Calculations on Al2ZrO5 (Cmcm) ((001) in-plane biaxial strain of +1%) with DFT-r2SCAN yield a distance from O to its farthest first-shell neighbor of 2.211 Å and an out-of-plane strain normal to (001) of -1.079 %.

With a dielectric-dependent hybrid+SOC, we obtain for a KTaO3/SrTi0.25Ge0.75O3 heterostructure, (001) orientation, at the in-plane lattice constant of SrTiO3 (remark: this method failed a lab check: barrier for electrons) a CBO (SrTi0.25Ge0.75O3 relative to KTaO3) of 0.681 eV.

With DFT-r2SCAN, we obtain for YRh8P2 (C2/m) a width of the photon-energy range with hyperbolic dispersion of 0.00 eV and an average interband ε₂ between 800 and 2500 nm of 69.

With DFT-PBEsol, we obtain for Sr3BAsO3 (P63/mmc) a single-crystal elastic constant C33 of 81.31 GPa, a single-crystal elastic constant C44 of 32.24 GPa, a polycrystalline Poisson's ratio ν (Hill average) of 0.225, a speed of sound (longitudinal, polycrystalline) of 5.097 km s⁻¹, a shear sound speed (polycrystalline) of 3.038 km s⁻¹ and a Debye temperature from elastic wave velocities of 374.0 K.

Calculations on CoNiCuAl3 (Pmma) (2:2 superlattice) with DFT-PBEsol yield a formation enthalpy of -0.51 eV per atom.

With DFT-HSE06, we obtain for BaY2O2 (I4/mmm) a lowest ω_opt(Γ) (< 0 if imaginary) of 35.29 1/cm.

With DFT-r2SCAN, we obtain for Zr2Co15Ni2 (R-3m) a formation enthalpy of -0.07 eV per atom.

With r2SCAN+rVV10 with dielectric-dependent hybrid r2SCAN band edges, we obtain for F-43m InSb(100) on P-4m2 HgCdTe2(001) [zincblende (100)] (remark: not checked against measurements) a VBO (InSb relative to HgCdTe2) of 0.28 eV and a CBO (InSb relative to HgCdTe2) of -0.15 eV.

With r2SCAN+rVV10, we obtain for Sr3MgI6Br2 (C2/m) an atomic volume of 40.8 Å³/atom.

Calculations on CaFe5O7 (P21/m) with r2SCAN+U shifted to the HSE06 gap yield a refractive index along the c axis at 589 nm of 1.53, a refractive index along the b axis at 589 nm of 2.32 and a refractive index along a* (λ = 589 nm) of 2.41.

Calculations on CsBaB3O6 (P321) with DFT-HSE06 yield a calculated minimum direct band gap of 5.66 eV and a calculated E_gap with SO coupling of 5.66 eV.

Calculations on moganite (silicon(IV) oxide) (C2/c) with DFT-PBEsol (remark: without LO-TO splitting) yield a highest-frequency Γ mode without LO–TO splitting of 1170 1/cm. When SiO2 (P42/mnm) is measured, the highest zone-centre phonon is 966.2 cm⁻¹ (Raman).

With r2SCAN+rVV10, we obtain for RbNbBr6 (F-43m) an atomic volume of 35.3 Å³/atom.

With DFT-r2SCAN, we obtain for NaEuPS4 (P21/m) a formation enthalpy of -1.26 eV per atom.

With DFT-r2SCAN, we obtain for NiIr5 (Amm2) a shear modulus of elasticity of 137 GPa, a Young's modulus of 363 GPa, a transverse contraction ratio of 0.32, a density of 20.5 g/cm³, a B of 342 GPa and an A^U of 0.64.

With DFT-r2SCAN, we obtain for Sc2InAl2 (Cmmm) a dNN(Al–Al) of 2.59 Å, a nearest-neighbour bond length d(In–Al) of 2.84 Å and a nearest-neighbour bond length d(Sc–Al) of 2.96 Å.

With G0W0 from r2SCAN (with r2SCAN's spin-orbit coupling added), we obtain for stibnite diantimony trisulfide (Pnma) a calculated lowest direct G₀W₀ quasiparticle gap including SOC of 1.92 eV and a lowest direct bandgap relative to the fundamental bandgap (one-shot GW with spin-orbit interaction) of 0.07 eV.

With DFT-r2SCAN, we obtain for Hf2IrIn (P4/mmm) a shear modulus of elasticity of 71.4 GPa, a Young's modulus of 183 GPa, a transverse contraction ratio of 0.28, a density of 14.2 g/cm³, a B of 140 GPa and an A^U of 0.08.

Calculations on CrAg3Te4 (P-43m) (keeping the CrAg3Se4 lattice) with PBEsol+DMFT yield a largest local d moment surviving at long times in the paramagnet of 2.079 μB and a max. instantaneous d moment of 2.866 μB.

With r2SCAN+SOC, we obtain for p-type carriers in LiGaSi2O6 (C2/c) a S (900 K, doping 1e+18 cm⁻³) of 839 μV K⁻¹, a S (900 K, doping 1e+19 cm⁻³) of 640 μV K⁻¹, a S (900 K, doping 1e+20 cm⁻³) of 442 μV K⁻¹ and a S (900 K, doping 1e+21 cm⁻³) of 245 μV K⁻¹.

Calculations on AsIO5 (Cc) with DFT-r2SCAN yield an effective hole mass 3° away from the [10−1] direction of 0.63 m0, an effective hole mass 5° away from the [101] direction of 3.7 m0 and a hole effective mass along [010] of 4.0 m0.

Calculations on CuZn2AlSe4 (101) (I-42m) (a half layer of Cu termination above Se, from the bulk band edges) with DFT-r2SCAN yield a surface ionization potential of 5.40 eV.

Calculations on ZnHg5S2Te4 (P3m1) with MACE-MPA-0 (machine-learned potential) yield a polycrystalline shear modulus in the Voigt-Reuss-Hill approximation of 15.21 GPa, a VRH Young's modulus of 40.32 GPa, a single-crystal elastic constant C11 of 63.49 GPa, a single-crystal elastic constant C12 of 28.91 GPa, a single-crystal elastic constant C13 of 22.62 GPa and a single-crystal elastic constant C33 of 71.09 GPa.

With r2SCAN+U+rVV10, we obtain for TlAgMnCl5 (P-1) an electron occupation of the 6s subshell per thallium atom of 2.0, a VBM-referenced center of mass of the occupied Tl 6s partial DOS of -3.44 eV, an electron occupation of the 6p subshell per thallium atom of 0.7, an electron occupation of the 4d subshell per silver atom of 9.6, a VBM-referenced center of mass of the occupied Ag 4d partial DOS of -3.23 eV and an electron occupation of the 3d subshell per manganese atom of 5.2.

Calculations on CaSc6Se8 (Fm-3m) with DFT-HSE06 yield a calculated electronic band gap of 0.00 eV.

With DFT-r2SCAN, we obtain for calcium squarate (CaC4O4) (I41/amd) a lowest ω_opt(Γ) (< 0 if imaginary) of 59.37 1/cm, a mean electronic dielectric constant ε∞ of 2.797, an orientationally averaged refractive index in the long-wavelength limit of 1.672 and a birefringence (ne − no) of 0.355.

Calculations on the neutral Va(O) defect in Ba2ScBiO6 (Fm-3m) (30-atom supercell) with DFT-HSE06 yield a mean outward NN displacement Δr around the defect of 0.057 Å and a maximum change in position of a host atom of 0.346 Å.

With rev-vdW-DF2, we obtain for SbB2NAs2 (Imm2) (P = 2 GPa) an atomic volume of 15.0 Å³/atom.

Calculations on BaAuGa2 (R-3m) with DFT-PBEsol yield an atomic volume of 24.9 Å³/atom.

Calculations on LaIrIn4 (Pmma) with DFT-r2SCAN yield an average QTAIM atomic volume of La of 24.5 Å³, an average QTAIM atomic volume of Ir of 24.5 Å³ and an average QTAIM atomic volume of In of 23.1 Å³.

Calculations on Ag5In (Amm2) with DFT-r2SCAN yield a volume-normalized absorption cross section of a small nanosphere in water (400–700 nm) of 17 μm²/μm³ and a volume-normalized absorption cross section of a small nanosphere in water (700–1350 nm) of 1.8 μm²/μm³.

Calculations on the (100) surface of CaMgGe (Pnma) (ending in Ca over Mg, from the bulk band edges) with DFT-r2SCAN yield a conduction band minimum below the vacuum level of 1.85 eV.